{"formula": "Al₂Co₃Mg", "sg": "P4/mmm, tetragonal", "xc": "r2SCAN", "compression modulus [GPa]": 119}
{"formula": "MgSeO4", "sg": "Pnma", "case": "Au substituting for Mg, 1 in 8", "xc": "DSH", "calculated max. energy gap near EF [eV]": 5.499, "calculated occupied-unoccupied gap [eV]": 5.499, "net spin magnetic moment per cell [μ_B]": 1, "max. atomic spin moment ms [μ_B]": 0.669}
{"formula": "GdNaSe₂", "sg": "R3̄m, rhombohedral", "xc": "r2SCAN+rVV10 shifted to the HSE06 gap", "n∞": 2.40, "high-frequency dielectric constant ε∞": 5.75, "589 nm refractive index": 2.57, "long-wavelength refractive-index anisotropy": 0.141, "589 nm birefringence": 0.199, "absorption threshold for vertical transitions at α = 1 μm⁻¹ [eV]": 3.04}
{"formula": "Nb₃Se₈W", "sg": "Cm, monoclinic", "xc": "r2SCAN+rVV10", "largest local spin moment inside an integration sphere [μ_B]": 0.50}
{"formula": "Ti₂AlC/Ga₂AsP(001) Schottky junction", "xc": "r2SCAN with HSE06 band edges", "remark": "this method failed a lab check: a barrier's change between two contacts on one III–V crystal; this method failed a lab check: a barrier's change between two nitrides or other such compounds on Si or Ge", "electron Schottky barrier [eV]": 0.78, "hole Schottky barrier [eV]": 1.03}
{"formula": "Co₉NbTaW", "sg": "C2, monoclinic", "case": "vanadium-on-niobium substitution, 1-in-4 replacement", "xc": "HSE03", "electronic density of states near the Fermi level (within about 0.4 eV) [states/eV per atom]": 0.513}
{"formula": "B₈Cd₁₂Ge₁₇O₅₈", "sg": "P4̄, tetragonal", "experiment": "a = 14.928, c = 4.697 Å (293 K, diffraction)", "xc": "HSE06+D3", "a-axis length [angstrom]": 14.871, "cell parameter along the c axis [angstrom]": 4.680}
{"formula": "CuNd₂RbS₄", "sg": "Cmcm, orthorhombic", "xc": "r2SCAN", "electron polaron coupling constant α": 1.79, "electron polaron binding energy [meV]": 58, "e⁻ polaron eff. mass [mₑ]": 0.95, "hole–LO-phonon Fröhlich coupling αh": 2.29, "h⁺ polaron binding energy [meV]": 75, "⟨ħω_LO⟩ [meV]": 32}
{"formula": "CrIrF6", "sg": "R-3", "xc": "r2SCAN+U", "average QTAIM charge of Cr [e]": 2.07, "average QTAIM charge of Ir [e]": 1.83, "average QTAIM charge of F [e]": -0.65}
{"formula": "Al₃CuNiPdY₃", "sg": "P3, trigonal", "case": "neutral vacancy on the yttrium sublattice, 27-atom supercell", "xc": "r2SCAN", "electronic density of states near the Fermi level (within about 0.4 eV) [states/eV per atom]": 0.645}
{"formula": "Bi₂Mg₆Rh", "sg": "P6̄2m, hexagonal", "xc": "r2SCAN", "plasma energy [eV]": 4.24, "root-mean-square Fermi velocity [×10⁵ m/s]": 6.26, "bulk resistivity × electron mean free path [×10⁻¹⁶ Ω m²]": 17.9, "ωp,min [eV]": 4.10, "maximum plasma energy ħω_p [eV]": 4.51, "ρλ product along the best axis [×10⁻¹⁶ Ω m²]": 15.9}
{"formula": "B₄C₄Nb₇", "sg": "Immm, orthorhombic", "xc": "r2SCAN", "calculated density [g/cm^3]": 7.51, "energy relative to competing phases [meV atom⁻¹]": -5, "cohesive energy per atom [eV atom⁻¹]": 7.42, "DOS at the Fermi level [per eV per atom]": 0.19}
{"formula": "Lu₈O₂₁Si₄", "sg": "P1, triclinic", "xc": "r2SCAN", "E_f [eV atom⁻¹]": -3.5}
{"formula": "lithium ditellurite", "sg": "P2₁/c, monoclinic", "xc": "r2SCAN+rVV10", "layer exfoliation energy [meV/Å^2]": 24.8, "energy per atom required to isolate a layer from the bulk [meV atom⁻¹]": 39, "monolayer E_vac − E_VBM [eV]": 6.05, "electron affinity of the monolayer [eV]": 1.88}
{"formula": "In₅Ir₂Mg₄", "sg": "P2/m, monoclinic", "xc": "r2SCAN", "elastic constant C11 [GPa]": 98.6, "elastic constant C12 [GPa]": 31.4, "elastic constant C13 [GPa]": 43.7, "elastic constant C22 [GPa]": 115, "elastic constant C23 [GPa]": 33.7, "elastic constant C33 [GPa]": 97.7}
{"formula": "CrPdV", "sg": "P4/nmm, tetragonal", "xc": "r2SCAN + spin-orbit coupling", "MAE per unit volume [MJ/m³]": -0.20, "magnetic anisotropy energy (MAE) [meV per magnetic atom]": -0.026}